## orthorhombic Ge2 Hf2 Pd1 Zn1 in Pmc21, No. 26
DFT (r2SCAN) results
DOS at E$_{F}$: 0.59 per eV per atom

## Al$_{0.5}$Mn$_{0.5}$B$_{2}$ in No. 191, random solid solution
DFT (r2SCAN) results
formation energy per atom: -0.2 eV per atom

## thallium titanium sulfide (Tl$_{4}$TiS$_{4}$) in No. 14
r²SCAN+rVV10 results
occupation n_6s per Tl atom: 1.8
barycentre of the filled part of the Tl 6s band referenced to the valence band edge E$_{v}$: -3.80 eV
occupation n_6p per Tl atom: 1.0
occupation n_3d per Ti atom: 2.7
barycentre of the filled part of the Ti 3d band referenced to the valence band edge E$_{v}$: -1.79 eV
occupation n_3p per S atom: 4.6

## Au$_{2}$Al$_{2}$SeS$_{3}$ in No. 1
DFT (PBEsol) results
CBM effective mass: 0.25 mₑ

## zirconium copper silicide (Zr$_{3}$Cu$_{4}$Si$_{4}$) in No. 71, (001) face, outermost layer a half layer of Zr, subsurface ZrSi$_{2}$
DFT (r2SCAN) results
vacuum work function: 3.3 eV

## Sc-Ag-Ga compound Sc$_{4}$AgGa$_{12}$ in No. 229
DFT (r2SCAN) results
volume per atom: 17 Å3/atom

## Pd2Cu3 in C2/m
DFT (r2SCAN) results
plasma energy: 5.74 eV
rms band velocity at the Fermi level: 7.39 ×10⁵ m/s
ρ·λ: 11.7 ×10⁻¹⁶ Ω m²
lowest Drude plasma frequency: 5.30 eV
highest plasma frequency ω$_{p}$ in any direction: 6.33 eV
product of resistivity and electron mean free path along the most favourable axis: 10.3 ×10⁻¹⁶ Ω m²

## HgBeSe2 in I-42d, Eu on Hg's site
r²SCAN with HSE06 band edges results
ZPL position for electron capture by a center of charge +1: 1.32 eV
relaxation energy for electron capture in charge state +1: 0.25 eV
average vibrational quantum for electron capture by a centre of charge +1: 21 meV
classical ΔE$_{b}$ for nonradiative electron capture at charge +1: 1.17 eV
emission peak energy for radiative electron capture in charge state +1: 1.08 eV
spectral width of the emission at T = 300 K (e⁻ capture, initial q = +1): 0.27 eV

## Mn-Pd-Cu compound Mn$_{3}$Pd$_{4}$Cu in No. 69
DFT (r2SCAN) results
calculated bandgap: 0.0 eV

## stannite copper zinc tin sulphide, T/K = 300
DFT (r2SCAN) results
κ$_{L}$,a: 10 W/mK
b-direction phonon thermal conductivity k$_{ph}$: 10 W/mK
lattice part of the thermal conductivity along c: 9.4 W/mK
expt.: thermal conductivity = 3 W/(m K) (300 K, measured total conductivity of a poor electrical conductor)

## La-Sn compound LaSn$_{4}$ in No. 74
DFT (r2SCAN) results
remark: metallic, and in good metals electrons carry most of the heat
B/G: 2.65
longitudinal wave speed c$_{L}$: 3.37 km/s
v$_{t}$: 1.69 km/s
average speed of sound: 1.90 km/s
Debye temperature: 186 K
κ$_{L}$,min: 0.41 W/mK

## iron gallium vanadium selenide (FeGaV$_{3}$Se$_{8}$) in No. 160
DFT (r2SCAN) results
total magnetic moment per atom: 0.0 Bohr magnetons per atom

## yttrium ruthenium palladium boride (YRuPd$_{2}$B) in No. 123
DFT (r2SCAN) results
interband imaginary permittivity ε″ at 0.5 eV: 23
interband imaginary permittivity ε″ at 0.75 eV: 25
interband imaginary permittivity ε″ at 1 eV: 30
interband imaginary permittivity ε″ at 1.25 eV: 27
interband imaginary permittivity ε″ at 1.5 eV: 26
interband imaginary permittivity ε″ at 2 eV: 24

## cesium lutetium cadmium telluride (CsLuCdTe$_{3}$) in No. 63
r²SCAN+rVV10 results
total magnetic moment per atom: 0.0 Bohr magnetons per atom

## Zn$_{2}$NiSeO$_{6}$ in No. 15
r²SCAN+U results
Bader partial charge averaged over Zn sites: 1.37 e
Bader partial charge averaged over Ni sites: 1.34 e
Bader partial charge averaged over Se sites: 2.88 e
Bader partial charge averaged over O sites: -1.16 e

## Y-Au-Cu compound Y$_{3}$AuCu$_{2}$ in No. 123
hybrid DFT (HSE06) results
formation energy per atom: -0.5 eV per atom